DFT results

At the RS-DDH level, monoclinic KZrPO5 (C2/c, monoclinic) (with the lattice vectors of AgZrPO5) shows a calculated smallest direct gap of 6.976 eV.

At the rev-vdW-DF2 level, monoclinic C6H8N2O3 (C2/c, monoclinic) (at 1.5 GPa) shows a calculated smallest direct gap of 3.102 eV.

According to evGW0@r2SCAN, monoclinic Na3TaF8 (C2/c, monoclinic) (ε_biax = -2% in the (100) plane) has a calculated smallest direct gap of 10.11 eV.

According to r2SCAN+D3(BJ), rhombohedral AlTe (R3m, rhombohedral) has a calculated smallest direct gap of 2.228 eV.

According to HSE, orthorhombic Cs3NbSe2Te2 (Fmm2, orthorhombic) has a calculated smallest direct gap of 2.368 eV and a hole eff. mass (directional harmonic avg.) of 1.356 mₑ.

According to GW (G0W0@PBE), Cl (P21/c) has a calculated smallest direct gap of 4.661 eV.

Experiment gives GaAl2N3 (alloy, P63mc) a band gap of 4.87 eV (film, optical transmittance and reflectance). At the Hartree-Fock level, tetragonal GaAl2N3 (I4/mmm, tetragonal) (ε_biax = +0.8% in the (001) plane) shows a calculated smallest direct gap of 12.87 eV.

At the HSE06+D3(BJ) level, trigonal ZrSn2S2Se4 (P3m1, trigonal) shows a calculated smallest direct gap of 1.556 eV.

At the HSE level, tetragonal InGa2AlSb4 (P-42m, tetragonal) shows a calculated smallest direct gap of 0.768 eV.

At the N12-SX level, monoclinic Ba3Sr3As2PBr3 (Cm, monoclinic) (ε_biax = +2.4% in the (010) plane) shows a calculated smallest direct gap of 2.086 eV.

According to HSE, Cu2CdSnSTe3 (Cm) has a calculated smallest direct gap of 0.778 eV.

Measurements on unstrained P (orthorhombic layered black phosphorus, Cmce) find a band gap of 0.3 eV (electrical measurements). According to PBE0, rhombohedral P (R-3m, rhombohedral) (under uniaxial strain of +2.4% in the [0001] direction, other dimensions fixed) has a calculated smallest direct gap of 4.874 eV.

According to TASK, cubic NaBaPbNbO6 (F-43m, cubic) has a calculated smallest direct gap of 2.526 eV.

According to TASK, NaLaIn2Cl6 (R3) has a calculated smallest direct gap of 4.347 eV.

At the vdW-DF-C09 level, monoclinic CaTa2O6 (C2/m, monoclinic) shows a calculated smallest direct gap of 4.116 eV.

At the HSE level, Mg2In2O5 (P63/mmc) shows a calculated smallest direct gap of 3.148 eV and a hole eff. mass (directional harmonic avg.) of 3.134 mₑ.

At the r²SCAN level, the (11-20) surface plane of rhombohedral Ga3AlN2P2 (R3m, rhombohedral) (film thickness 5.3 Å) shows a calculated smallest direct gap of 1.121 eV.

At the M08-HX level, trigonal GaBP2 (P3m1, trigonal) (+1.6% biaxial strain parallel to (11-20), zero out-of-plane strain) shows a calculated smallest direct gap of 3.579 eV.

Experimentally, unstrained TiO2 (anatase, I41/amd) has a smallest direct gap of 3.5 eV. At the HSE level, anatase TiO2 (I41/amd, tetragonal) (sheared by +1.5% between the [001] and [100] axes) shows a calculated smallest direct gap of 3.971 eV.

According to SCAN, trigonal LaHfBiO6 (P312, trigonal) has a calculated smallest direct gap of 2.554 eV.

According to HSE, the (010) surface plane of orthorhombic CaAs2 (Pnma, orthorhombic) (film thickness 3.8 Å) has a calculated smallest direct gap of 0.959 eV.

According to DFT-LDA, CIF3 (Cmc21) has a calculated smallest direct gap of 3.367 eV.

According to HSE, orthorhombic V2MoO8 (Cmm2, orthorhombic) has a calculated smallest direct gap of 2.677 eV.

According to r²SCAN, tetragonal Al4BSb5 (I-4m2, tetragonal) has a calculated smallest direct gap of 0.427 eV.

According to evGW0@PBEsol, BaVPO6 (P312) (on the lattice of BaVAsO6) has a calculated smallest direct gap of 3.623 eV.

At the DD-RSH-CAM level, C4H12Ag2N4O8Pt (P21/c) (at 0.5 GPa) shows a calculated smallest direct gap of 5.192 eV.

According to DD-RSH-CAM, C4Cl3CoO4Ge (R3) (at 2 GPa) has a calculated smallest direct gap of 6.907 eV.

Experimentally, unstrained CuNbO3 (C2/m) has a smallest direct gap of 2.09 eV (powder, diffuse reflectance). According to r²SCAN, CuNbO3 (P21/c) (+1.6% biaxial strain in the (100) plane) has a calculated smallest direct gap of 0.792 eV.

According to r²SCAN, monoclinic Li2Ba2ZrS5 (C2/m, monoclinic) (+1% biaxial strain parallel to (001), zero out-of-plane strain) has a calculated smallest direct gap of 1.655 eV.

According to HSE, tetragonal Pb2SnSiP4 (I-4, tetragonal) has a calculated smallest direct gap of 0.788 eV and a hole eff. mass (directional harmonic avg.) of 0.435 mₑ.

According to DD-r2SCANH, Ag2CdZrS4 (I-42m) (-1.5% biaxial strain in the (100) plane, other dimensions held) has a calculated smallest direct gap of 2.893 eV.

According to HSE, trigonal LaAlWO6 (P312, trigonal) has a calculated smallest direct gap of 4.601 eV.